Computed values

crystal	space group	system	functional	remark	result	observed
Lu0.5Ho1.5Ge2O7	P41212	random alloy	DFT (r2SCAN)	-	mean separation between nearest-neighbor lutetium and oxygen atoms 2.30 angstrom; mean separation between nearest-neighbor holmium and oxygen atoms 2.32 angstrom	-
monoclinic YSnF₇	P2₁/c, No. 14	n-type carriers	r2SCAN + SOC	-	absolute Seebeck coefficient S(T = 600 K) at doping level N = 1e+18 cm⁻³ -558 μV K⁻¹; absolute Seebeck coefficient S(T = 600 K) at doping level N = 1e+19 cm⁻³ -361 μV K⁻¹; absolute Seebeck coefficient S(T = 600 K) at doping level N = 1e+20 cm⁻³ -177 μV K⁻¹	-
tetragonal ThNCl (thorium nitride chloride)	P4/nmm, No. 129	-	DFT (r2SCAN)	-	total (electronic + ionic) dielectric constant 22.6	-
orthorhombic perovskite strontium stannate	Pnma, No. 62	-	r2SCAN+rVV10	-	rigidity modulus 86 GPa; tensile modulus 221 GPa	-
tetragonal Mg₄NiPt₃	I4/mmm, No. 139	-	DFT (r2SCAN)	-	ρλ along the worst axis 18.2 ×10⁻¹⁶ Ω m²	-
tetragonal SrSeO₄ (strontium selenate)	I4₁/a, No. 88	-0.75% biaxial strain in the (001) plane	DFT-PBEsol	-	cell volume per atom 13.7 Å³/atom	unstrained SrSeO4 (P21/c): volume = 14.52 Å³/atom (diffraction)
MgZnSe2	Pmc21	Se vacancy, site 2a at 0 0.17 0.38	r2SCAN+rVV10 with HSE06 band edges	-	trap level E_t − E_v (0/2+) 1.65 eV; trap depth E_c − E_t (0/2+) 1.35 eV; acceptor ionization energy (1-/0) 2.77 eV; trap depth E_c − E_t (1-/0) 0.23 eV	-
Rb2K2CdAs2	R-3m	-	r2SCAN+rVV10	-	distance to the convex hull 6 meV/atom; cohesive energy 2.08 eV atom⁻¹; ρ 3.05 g/cm^3	-
orthorhombic RbTl₂Sn₂Cl₇	Imm2, No. 44	-	r2SCAN+rVV10	-	EFG tensor eigenvalue V_zz for Rb -2.34 ×10²¹ V/m²; quadrupole asymmetry parameter for rubidium 0.01; magnitude of e²qQ/h at the Rb site 7.57 MHz; highest-frequency Rb NQR line 3.78 MHz; EFG tensor eigenvalue V_zz for Tl -7.41 ×10²¹ V/m²; quadrupole asymmetry parameter for thallium 0.87	-
Pu(OH)2Br	P21/m	-	r2SCAN+U	-	H 1s PDOS per atom integrated over occupied states 0.3; DOS-weighted average of E − E_VBM over occupied H 1s states -7.35 eV; Br 4p PDOS per atom integrated over occupied states 5.4; DOS-weighted average of E − E_VBM over occupied Br 4p states -2.92 eV	-
hexagonal Mo₂CSi	P6̄m2, No. 187	-	r2SCAN+SOC	-	cell volume per atom 12.5 Å³/atom	-
monoclinic Ti₂Se₃	C2/m, No. 12	-	DFT (r2SCAN)	-	ħω_p 1.56 eV; v_F,rms 2.06 ×10⁵ m/s; ρ_0λ product 45.1 ×10⁻¹⁶ Ω m²; minimum unscreened plasma frequency 1.40 eV; plasma frequency along the direction where it is highest 1.66 eV; best-axis ρλ 42.2 ×10⁻¹⁶ Ω m²	-
CsTlNbCl6	C2/c	-	hybrid DFT (HSE06)	-	theoretical VBM–CBM gap 1.56 eV	-
monoclinic PbCd₂CoF₈	P2/m, No. 10	-	hybrid DFT (HSE06)	-	theoretical VBM–CBM gap 4.58 eV	-
hexagonal Gd₁₀Si₈O₃	P6/mmm, No. 191	-	DFT (r2SCAN)	-	net spin moment 2.80 Bohr magnetons per atom	-
Am2TaVO6	P21/c	-	r2SCAN+U	-	Am 6d partial density of states at the Fermi level per eV per Am atom 0.043; Am 5f partial density of states at the Fermi level per eV per Am atom 3.41; Ta 5d partial density of states at the Fermi level per eV per Ta atom 0.064; V 3d partial density of states at the Fermi level per eV per V atom 0.047; O 2p partial density of states at the Fermi level per eV per O atom 0.073	-
Ag2CdGeS4	I-42m	holes	r2SCAN + SOC	The undoped crystal's own electrons and holes change the coefficient by 10 μV/K or more up to 10¹⁸ per cm³ at 900 K, and the second set's often at heavier doping and lower temperature too. Those values hang on the gap, and on giving electrons and holes the same relaxation time. r2SCAN usually makes a gap too narrow. HSE06 gives these bands a gap of 1.63 eV	absolute Seebeck coefficient S(T = 300 K) at doping level N = 1e+18 cm⁻³ 599 μV K⁻¹; absolute Seebeck coefficient S(T = 300 K) at doping level N = 1e+19 cm⁻³ 404 μV K⁻¹; absolute Seebeck coefficient S(T = 300 K) at doping level N = 1e+20 cm⁻³ 229 μV K⁻¹; absolute Seebeck coefficient S(T = 300 K) at doping level N = 1e+21 cm⁻³ 91 μV K⁻¹	-
RhIrGa2	P4/mmm	-	DFT (r2SCAN)	-	real part of the relative permittivity at 633 nm 3.9; imaginary dielectric function ε_2(633 nm) 16	-
a-Hf-Y-Zr-O (cation ratio Hf:Y:Zr = 42:38:20)	-	-	DFT (r2SCAN)	a learned potential made the glass	ε_s 21.161	-
rhombohedral NaHoSe₂	R3̄m, No. 166	at 600 K	r2SCAN+rVV10	-	heat-carrier mean free path (median) 8.9 nm; median group velocity v_g of the heat carriers 1.8 km/s; median phonon lifetime (heat-carrying modes) 5.4 ps	-
orthorhombic V₂Pd₈As	Immm, No. 71	-	DFT (r2SCAN)	-	E_f -0.26 eV atom⁻¹	-
rhombohedral MgCN₂ (magnesium cyanamide)	R3̄m, No. 166	-3% uniaxial strain along [0001], other dimensions held	G0W0+BSE	-	lowest direct exciton binding energy 1.133 eV; index of refraction n at a wavelength of 589 nm accounting for electron-hole attraction 1.915	-
AgAlGeTe4	I-4	holes	r2SCAN + SOC	The undoped crystal's own electrons and holes change the coefficient by 10 μV/K or more up to 10¹⁸ per cm³ at 600 K and up to 10¹⁹ at 900 K, and the second set's often at heavier doping and lower temperature too. Those values hang on the gap, and on giving electrons and holes the same relaxation time. r2SCAN usually makes a gap too narrow. HSE06 gives these bands a gap of 0.88 eV	peak τ-scaled power factor σS²/τ at room temperature under the constraint abs(S) ≥ 100 μV K⁻¹ 3.4 ×10¹⁰ W/(m K² s); peak τ-scaled power factor σS²/τ at 600 K under the constraint abs(S) ≥ 100 μV K⁻¹ 24 ×10¹⁰ W/(m K² s)	-
monoclinic Pt₃ZnB	C2/m, No. 12	-	DFT (r2SCAN)	-	EFG tensor eigenvalue V_zz for Zn -2.41 ×10²¹ V/m²; quadrupole asymmetry parameter for zinc 0.14; magnitude of e²qQ/h at the Zn site 7.11 MHz; highest-frequency Zn NQR line 2.12 MHz; EFG tensor eigenvalue V_zz for B 0.26 ×10²¹ V/m²	-